{"compound": "manganese iron germanide (Mn2FeGe)", "space_group": "F-43m, no. 216", "method": "DFT (PBEsol)", "remark": "doubtful; without LO-TO splitting", "highest Γ-point phonon frequency [cm-1]": 298}
{"compound": "NaZnF3", "space_group": "Pnma", "method": "r2SCAN meta-GGA", "remark": "without LO-TO splitting", "highest Γ-point phonon frequency [cm-1]": 509}
{"compound": "lutetium iron oxide (LuFe2O4)", "space_group": "Pm, no. 6", "method": "r2SCAN+U", "remark": "without LO-TO splitting", "highest Γ-point phonon frequency [cm-1]": 713}
{"compound": "O3-sodium cobalt oxide", "space_group": "R-3m, no. 166", "system": "-1% biaxial strain in the (0001) plane", "method": "DFT (PBEsol)", "remark": "without LO-TO splitting", "highest Γ-point phonon frequency [cm-1]": 586, "measured": "unstrained NaCoO2 (alpha, three-layer hexagonal cell, R-3m): highest zone-centre phonon = 586.4 cm⁻¹ (powder, 300 K, Raman)"}
{"compound": "NiCu3Ag2 intermetallic", "space_group": "P-3m1, no. 164", "system": "-1% uniaxial strain along [0001]", "method": "r2SCAN meta-GGA", "remark": "without LO-TO splitting", "highest Γ-point phonon frequency [cm-1]": 274}
{"compound": "3R-tantalum disulfide", "system": "-3% uniaxial strain along [0001], other dimensions held", "method": "optB88-vdW", "remark": "without LO-TO splitting", "highest Γ-point phonon frequency [cm-1]": 405, "measured": "unstrained TaS2 (2H, P63/mmc): highest zone-centre phonon = 400 cm⁻¹ (Raman spectroscopy)"}
{"compound": "InTe", "space_group": "Fm-3m", "system": "+2.4% biaxial strain in the (111) plane, other dimensions held", "method": "HSE06 hybrid DFT", "remark": "without LO-TO splitting", "highest Γ-point phonon frequency [cm-1]": 67}
{"compound": "Sr3Mg3As4P2", "space_group": "P-62m, no. 189", "method": "MACE-MPA-0 (machine-learned potential)", "remark": "without LO-TO splitting", "highest Γ-point phonon frequency [cm-1]": 336}